Pb8MnZr7O24 (Pm-3m)
functional: r2SCANh
V/N: 14.0 Å3/atom

Ta2VO6 (P42/mnm), -1% isotropic strain within the (100) plane
functional: DFT-r2SCAN
remark: not the ground state
V/N: 11.5 Å3/atom
measured: unstrained Ta2VO6 (P42/mnm): volume 11.05 Å³/atom (diffraction)

half-Heusler MgCuSn
functional: PET-OMAD-S (machine-learned potential)
V/N: 19.4 Å3/atom
measured: volume 20.09 Å³/atom (diffraction)

LaAu2Ge3 (I4/mmm)
functional: DFT-r2SCAN
V/N: 21.1 Å3/atom

LiAgAl2Te4 (I-4)
functional: r2SCAN+rVV10
V/N: 29.9 Å3/atom

Mg4IrAu3 (P4/mmm)
functional: DFT-r2SCAN
V/N: 16.7 Å3/atom

CsSnF3 (cesium tin fluoride) (R3c)
functional: SevenNet-0 (machine-learned potential)
V/N: 23.9 Å3/atom
measured: CsSnF3 (P21/c): volume 22.72 Å³/atom (296 K, diffraction)

RbIn3S5 (P2/m)
functional: r2SCAN+rVV10
V/N: 24.5 Å3/atom